crystal; symmetry; case; method; volume [Å³ per atom]; experimental value
C3S2Cl4; Cmcm; -; r²SCAN+rVV10; 22; -
Al3PS3; Cm; -; optB86b-vdW; 21; -
ordered In0.5Al0.5P; P-4m2; +1.6% isotropic strain within the (100) plane; PBE+D3(BJ); 23; -
Na3Li2PdBi2; P-4m2; -; r²SCAN; 21; -
gamma-MoC; P-6m2; -; vdW-DF-C09; 10; -
CoTiF6; R-3; -; r²SCAN+U; 13; -
MgTa2Ni9; P-3m1; -; GGA-PBEsol; 12; -
NaRuO2; P-1; NSP calculation; r²SCAN+rVV10; 10; NaRuO2 (R-3m): volume 10.84 Å³/atom (diffraction)